Calculated properties

[r2SCAN] La2Au3Ga4Sn [P-4m2]: intensity reflection coefficient at 450 nm = 55 %, intensity reflection coefficient at 550 nm = 56 %, intensity reflection coefficient at 633 nm = 58 %, intensity reflection coefficient at 650 nm = 58 %
[r2SCAN] Ta2Mo2C3 [P4/nmm]: bulk modulus = 321 GPa
[r2SCAN] Mn7SnN2 [P4/mmm]: Js = 0.23 T, Fermi-level spin polarization = -20 %
[r2SCAN] Ti4RuCu [P4/mmm]: volume per atom = 15.3 Å3/atom
[HSE06] Ni0.5Fe0.5TiO3 [R-3], random-alloy phase: calculated VBM–CBM gap = 2.30 eV
[r²SCAN+U] Na3VP3O9N [P213]: magnetic moment = 0.12 μB/atom
[r2SCAN] Ag2UW2O10 [Pnma]: volume per atom = 13.5 Å3/atom [measured: volume 13.56 Å³/atom (diffraction)]
[PBEsol] MoFeIr2 [P4/mmm]: wavenumber of the lowest-lying optical phonon at the Brillouin zone centre (negative if imaginary) = 101.0 cm-1
[r2SCAN] PdGa4Al [I4/mcm]: plasma frequency ωp = 4.59 eV, √⟨v_F²⟩ = 9.38 ×10⁵ m/s, ρλ = 23.8 ×10⁻¹⁶ Ω m², minimum unscreened plasma frequency = 3.46 eV, maximum plasma frequency = 6.28 eV, ρ0λ along the best axis = 14.0 ×10⁻¹⁶ Ω m²
[r²SCAN+rVV10] In2SbP [I-42d]: shear elastic modulus = 28 GPa, Young's modulus = 71 GPa
[HSE06] CdSeO4·H2O [P21/c]: calculated lowest direct bandgap = 4.67 eV, calculated band gap with SOC = 4.67 eV
[HSE06] Y6SnSe5 [C2/m]: calculated band gap with SOC = 0.00 eV
[r²SCAN, against HSE06's band edges] wurtzite silicon carbide, Pt dopant on a Si site (Pt_Si): donor transition level below the conduction band minimum = 1.92 eV, acceptor ionisation energy (EA − EV) = 1.93 eV, distance of the deepest charge transition level from the closer band edge = 1.25 eV
[r²SCAN + SOC] V2IrPd [P4/mmm]: orbital contribution to the V magnetic moment with spins oriented along the c axis = 0.003 μ_B, V orbital moment for magnetization along the a axis = -0.003 μ_B
[DD-RSH-CAM] Sr4BiI5 [C2/m], I vacancy, site 4i at 0.33 0 0.65: trap level Et − Ev (+/0) = 1.62 eV, trap depth Ec − Et (+/0) = 1.08 eV, trap level Et − Ev (0/-) = 2.67 eV, trap depth Ec − Et (0/-) = 0.04 eV
[r2SCAN] Re4Si7 [Cm]: shear elastic modulus = 183 GPa, Young's modulus = 438 GPa, Poisson's ratio ν = 0.19, crystal density = 10.4 g/cm3, hydrostatic bulk modulus = 236 GPa, universal anisotropy index A^U = 0.09
[r2SCAN] TlCeP2S6 [P21/c]: number of 6s electrons per thallium atom in filled states = 2.0, centre of gravity of the occupied Tl 6s states with respect to the top of the valence band = -4.31 eV, number of 6p electrons per thallium atom in filled states = 0.8, number of 5d electrons per cerium atom in filled states = 1.6, number of 4f electrons per cerium atom in filled states = 1.2, centre of gravity of the occupied Ce 4f states with respect to the top of the valence band = -0.17 eV
[r²SCAN+rVV10] K2LiTiAs2 [Ibam]: Vzz at the K nucleus = -0.34 ×10²¹ V/m², (Vxx − Vyy)/Vzz at the K site = 0.02, size of the K NMR quadrupolar coupling CQ = 0.490 MHz, frequency of the uppermost K NQR line = 0.245 MHz, Vzz at the Li nucleus = 0.104 ×10²¹ V/m², (Vxx − Vyy)/Vzz at the Li site = 0.98
[optB88-vdW] Ti2NbSn [P4/mmm] (remark: doubtful: it includes the strain energy of another functional's geometry): formation energy = -0.25 eV per atom
[r²SCAN with HSE06 band edges] calcium ferrite-type strontium indate, native O interstitial (O_i) (remark: further charges may be stable): trap level Et − Ev (2+/+) = 0.63 eV, trap depth Ec − Et (2+/+) = 2.84 eV, trap level Et − Ev (+/0) = 0.90 eV, trap depth Ec − Et (+/0) = 2.56 eV
[r2SCAN] YZn12 [I4/mmm]: pressure coefficient of the highest-frequency mode = 5.4 cm-1/GPa, mode Grüneisen parameter γ of the highest optical phonon = 1.93, lowest mode Grüneisen constant from 50 cm-1 upwards = 1.6, modulus of volume elasticity = 94 GPa
[r2SCAN] Dy2S3 (dysprosium(III) sulfide) [Pnma]: B/G ratio = 2.10, longitudinal sound velocity vL = 4.68 km/s, transverse sound velocity = 2.53 km/s, mean acoustic wave velocity = 2.82 km/s, Debye temperature = 302 K, minimum lattice thermal conductivity = 0.70 W/(m·K) [measured: Debye temperature 370 K (α)]
[r²SCAN+rVV10] Ag2SO4(011) on BaSnO3(110): work of separation (WoS) = 1.40 J/m², shortest interatomic distance across the interface = 2.30 Å, interface dipole barrier = -0.33 eV
[r2SCAN] La2Zn3 [P-3m1], on the lattice of Sr2Zn3: mean nearest-neighbor separation = 2.796 Å, La-site bond length averaged over the 7 nearest neighbours = 3.311 Å
[r2SCAN] Mg6Ga5Sn [Immm]: Vzz at the Sn nucleus = -7.32 ×10²¹ V/m², (Vxx − Vyy)/Vzz at the Sn site = 0.05
[r²SCAN+U] TlFe(SeO4)2 [R-3]: magnitude of the Fe spin magnetic moment with spin-orbit coupling = 4.06 μ_B
[HSE06] Ti8MgCd3 [C2/m]: volume per atom = 18.3 Å3/atom
[r²SCAN+rVV10] MnO (manganese(II) oxide) [I-4m2]: crystal density = 4.67 g/cm3, decomposition energy (negative if stable) = -53 meV/atom, cohesive energy per atom = 5.09 eV per atom [measured: MnO (Fm-3m): density 5.4 g/cm³ (298 K); MnO (cubic, Fm-3m): cohesive energy 4.76 eV per atom (atomization enthalpy at 298 K, thermochemical cycle)]
[r2SCAN] MgZnCuInS4 [I-4], under +2.25% shear between [001] and [110] (remark: without LO-TO splitting): top zone-centre optical mode = 353 cm-1
[r2SCAN] α2-trititanium aluminide: average on-site force constant of Ti = 138 N/m, average on-site force constant of Al = 134 N/m
[r²SCAN+rVV10] Sr2NpSe4 [Pbam]: m*h,∥c = 2.0 mₑ, hole mass along the a-axis = 2.9 mₑ, hole effective mass along [010] = 25 mₑ
[r²SCAN+rVV10] TiSbS3 [Pnma]: Vzz at the Ti nucleus = -3.79 ×10²¹ V/m², (Vxx − Vyy)/Vzz at the Ti site = 0.06, size of the Ti NMR quadrupolar coupling CQ = 22.6 MHz, frequency of the uppermost Ti NQR line = 4.84 MHz, Vzz at the Sb nucleus = -22.4 ×10²¹ V/m², (Vxx − Vyy)/Vzz at the Sb site = 0.25